Simulation summary

According to GGA-PBEsol, WGeC2 (P-4m2) (remark: without LO-TO splitting) has an ω_max(Γ) of 667 cm^-1.
According to r²SCAN, BiScGeTe4 (No. 11) has a density ρ of 5.85 g cm⁻³, a decomposition energy ΔE_d (compound minus competing phases) of 47 meV atom⁻¹ and an energy of cohesion of 3.34 eV/atom.
At the r²SCAN level, alpha-LaB3O6 shows a density ρ of 4.21 g cm⁻³, a decomposition energy ΔE_d (compound minus competing phases) of 5 meV atom⁻¹ and an energy of cohesion of 6.90 eV/atom. In experiments on LaB3O6 (C2/c), the density is 4.18 g/cm³ (monoclinic, single crystal).
At the MACE-MPA-0 (machine-learned potential) level, LiAgO (No. 123) shows a V/N of 12 Å³/atom.
According to PET-OMAD-S (machine-learned potential), Ga3P2Sb (No. 119) has a polycrystalline shear modulus in the Voigt-Reuss-Hill approximation of 35.80 GPa, a VRH Young's modulus of 90.87 GPa, a C11 of 118.8 GPa, a C12 of 28.17 GPa, a C13 of 49.02 GPa and a C33 of 99.83 GPa.
At the r²SCAN level, MnInGaO4 (No. 160) shows a density ρ of 6.00 g cm⁻³, a decomposition energy ΔE_d (compound minus competing phases) of 22 meV atom⁻¹ and an energy of cohesion of 4.78 eV/atom.
According to GGA-PBEsol, LaRhSi3 (No. 107) (lattice fixed to that of LaRhGe3) has a bulk resistivity × MFP, c direction of 19.23 10⁻¹⁶ Ω m².
At the r²SCAN level, neutral hydrogen at an interstitial site (H(i)) in Ba2GaTaO6 (No. 123) (30-atom supercell, elemental reference states) shows an E_f of 1.2 eV.
At the GGA-PBE level, CsBaIr (No. 62) shows a magnetization M of 0.0 Bohr magnetons per atom.
According to GGA-PBEsol, In2GaP3 (No. 156) has an a of 4.053 angstrom and a c-axis length of 9.962 angstrom.
At the r²SCAN, of the electrons alone level, TlCuHfSe3 (No. 63) shows an optical anisotropy Δn of 0.469 and a refractive index n of 3.293.
According to GGA-PBEsol, HfNbCN (P3m1) has a density ρ of 10.99 g cm⁻³, a mean NN distance of 2.221 angstrom, an a of 3.103 angstrom, a c-axis length of 5.389 angstrom and a ⟨d⟩ from the Hf site to its 6 NNs of 2.264 angstrom.
At the GGA-PBEsol level, Zr2VCN2 (No. 107) (lattice fixed to that of Ti2VCN2) shows a mean NN distance of 2.024 angstrom and a ⟨d⟩ from the Zr site to its 6 NNs of 2.111 angstrom.
According to r²SCAN, CrFe2GaGe2 (No. 65) has a magnetization M of 0.0 Bohr magnetons per atom.
At the GGA-PBEsol level, CuPt-ordered InGaP2 (No. 160) shows a C13 of 39.75 GPa, a C33 of 148.9 GPa, a C44 of 35.62 GPa, a ν (Hill average) of 0.269, a Vickers hardness (empirical model) of 6.036 GPa and a polycrystalline longitudinal sound velocity of 5.301 km s⁻¹.
According to r²SCAN, HgMoO4 (C2/c) has an effective hole mass m_h* along the direction of largest mass of 3.07 m0, an energy separation to the next band at the valence band maximum of 0.07 eV, a closest approach in energy of the next band to the lowest conduction band in the vicinity of the CBM of 0.08 eV, a minimum energy spacing between the highest and second-highest valence bands near the band edge of 0.00 eV, an energy separation between the CBM and the opposite-spin conduction band edge of 0.00 eV and an abs(E_v↑ − E_v↓) of 0.00 eV.
At the PET-OMat-S (machine-learned potential) level, zinc-blende BP ((001) biaxial strain, ε = -2.4%) shows a strain energy of 16.11 meV atom⁻¹ and a mean in-plane normal stress in the tension-positive convention of -9.451 GPa.
According to DD-r²SCANH with spin-orbit coupling, Sr2SiSeS3 (No. 4) has a computed energy band gap of 4.9 eV.
According to GGA-PBEsol, wurtzite MgS (No. 186) has a V/N of 23 Å³/atom. In the lab, MgS (Fm-3m) shows a volume of 17.61 Å³/atom (diffraction).
At the r²SCAN level, YFe2Si2 (No. 139) shows a magnetization M of 1.0 Bohr magnetons per atom.
According to r²SCAN+rVV10, 1T-NbTe2 (P-3m1) has a V/N of 27 Å³/atom. In the lab, NbTe2 (C2/m) shows a volume of 26.20 Å³/atom (diffraction).
At the PBEsol level, HfO2: polar orthorhombic HfO2 with 1 O, 1 Y and 2 H added, and 1 Hf removed, in charge state +1, structure 028c2f shows an energy relative to the starting structure of 0.38 eV.
According to GGA-PBE, PdTeSe(010) surface (No. 12) (thickness t = 5.9 Å) has a computed energy band gap of 0.0 eV.
According to strained cells' stresses (r²SCAN+rVV10), MgZnGeSe4 (No. 82) (temperature: 300, carriers: holes, doping: 19) has a longitudinal (P-wave) modulus fed into AMSET of 60 GPa.